cubic HfMgSr3Si3O12 [Ia-3] was studied in PBEsol ΔSCF, scaled to measurement, where its estimated energy of Ce³⁺'s lowest 4f-5d absorption equals 2.61 eV. Cs3CaH5 [Immm] was studied in r²SCAN+U ΔSCF, scaled to measurement, where its estimated energy of Ce³⁺'s lowest 4f-5d absorption equals 2.17 eV.